Calculated properties

compound & symmetry & system & theory & result & observed \\
\hline
ordered Sn$_{0.5}$Si$_{2.5}$N$_4$ & I$\bar{4}$ & in the GeSi$_5$N$_8$ lattice & PBEsol & mean distance to the closest neighbouring atom 1.729 Å; Sn-site bond length averaged over the 4 nearest neighbours 1.948 Å & - \\
Ca1 In2 P2 & P6$_3$/mmc & - & r2SCAN & B/G 1.51; longitudinal sound velocity v$_L$ 5.05 km/s; transverse elastic wave velocity v$_t$ 2.99 km/s; average elastic wave velocity v$_m$ 3.31 km/s; T$_D$ 338 K; glass limit of κ$_{lat}$ 0.72 W m⁻¹ K⁻¹ & - \\
In1 Sc2 Se1 & P6$_3$/mmc & - & PBEsol & lowest zone-centre optic mode frequency (negative when imaginary) 64.50 cm⁻¹ & - \\
MgCd2Zn2S5 & Imm2 & +0.5% biaxial strain in the (001) plane & HSE06 & lowest zone-centre optic mode frequency (negative when imaginary) 47.60 cm⁻¹ & - \\
Fe1 Ge1 Ir1 Rh1 & F$\bar{4}$3m & - & PBEsol & E$_f$ -0.1 eV/atom & - \\
HfZr3Sb2As2 & P3m1 & Ge substituting for As (next to 6 Zr), 1 in 8 & r2SCAN & DOS near E$_F$ (about ±0.4 eV) 0.343 states/eV per atom & - \\
K2 O12 Sc1 Te3 & R$\bar{3}$m & - & r2SCAN & average Bader charge of K 0.92 e; average Bader charge of Sc 2.16 e; average Bader charge of Te 3.51 e; average Bader charge of O -1.21 e & - \\
Ca2 Ni3 O8(100) surface & C2/m & Ca termination above 4 O & r2SCAN+U & mean tensile surface stress (τ$_{11}$ + τ$_{22}$)/2 -0.9 N/m & - \\
La2 Mg1 N1 Y1 & P4/mmm & - & r2SCAN+rVV10 & imaginary part of the interband dielectric function at 0.5 eV 43; imaginary part of the interband dielectric function at 0.75 eV 27; imaginary part of the interband dielectric function at 1 eV 17; imaginary part of the interband dielectric function at 1.25 eV 14; imaginary part of the interband dielectric function at 1.5 eV 15; imaginary part of the interband dielectric function at 2 eV 18 & - \\
Br6 H2 Mo1 & P$\bar{1}$ & - & r2SCAN+U+rVV10 & electron effective mass 1.50 m_e & - \\
Fe1 N1 V3 & Cmcm & - & r2SCAN & plasma frequency 2.22 eV; RMS Fermi velocity 1.69 ×10⁵ m/s; ρ·λ 18.3 ×10⁻¹⁶ Ω m²; smallest principal plasma frequency 2.09 eV; ħω_p (max) 2.29 eV; ρλ along the most favorable axis 16.9 ×10⁻¹⁶ Ω m² & - \\
Al2 Li1 O6 Ta1 & R$\bar{3}$ & - & r2SCAN & theoretical bandgap energy 4.8 eV & - \\
Ba1 Sn2 & P$\bar{3}$m1 & - & HSE06+D3 & volume 34 Å^3/atom & volume 34.65 Å³/atom (293 K, diffraction) \\
O9 Rh1 V3 & C2/c & - & r2SCAN & theoretical smallest valence-to-conduction band separation at the same k-point 1.03 eV & - \\
Ba1 Cu1 F6 Ga1 & C2 & - & r2SCAN & occupation n_4p per Ga atom 0.6; occupied Ga 4p band centre relative to the VBM -7.30 eV; occupation n_2p per F atom 5.6; occupied F 2p band centre relative to the VBM -5.96 eV & - \\
Mn$_{3.75}$V$_{1.25}$SiB$_2$ & I4/mcm & disordered solid solution & r2SCAN & E$_f$ -0.4 eV/atom & - \\
RbZr2Ir3Pd2Al2As2 & P-3m1 & - & r2SCAN & E$_f$ -0.9 eV/atom & - \\
Hg1 Te3 Zn2 & Cc & - & PBEsol & hole conductivity effective mass (directional harmonic mean) 0.110 m_e & - \\
θ-copper dialuminide & I4/mcm & - & r2SCAN+rVV10 & work of adhesion W$_{ad}$ on MgO(001) (r2SCAN+rVV10) 1.12 J/m^2; r2SCAN+rVV10 interface energy with MgO(001) 1.67 J/m^2; W$_{ad}$/W$_{coh}$ with MgO(001) (r²SCAN+rVV10) 0.37 & - \\
Bi2 Cd2 Ge1 P2 Sn1 & C2 & - & PET-OMat-S (machine-learned potential) & E$_f$ 0.1 eV/atom & - \\
Ca1 Y8(110) surface & I4/mmm & d$_{slab}$ = 7.5 Å & r2SCAN+SOC & DOS near E$_F$ (about ±0.2 eV) 2.163 states/eV per atom & - \\
Ni2 Te1 Y2 & P$\bar{6}$m2 & +1% (0001) biaxial strain & r2SCAN & length of lattice vector a 4.064 Å; lattice constant c 7.849 Å; ρ 6.252 g/cm^3; mean distance to the closest neighbouring atom 2.753 Å; minimum first-shell coordination distance d$_{min}$ of Te 3.179 Å; maximum first-shell bond length around tellurium 3.179 Å & - \\
Bi3 Sb1 Se2 Te4 & Pm & - & r2SCAN+rVV10 & median energy of optical excitations 2.367 eV & - \\
BaRhO3 & R-3m & - & r2SCAN & volume 14 Å^3/atom & BaRhO3 (P63/mmc): volume 13.78 Å³/atom (diffraction) \\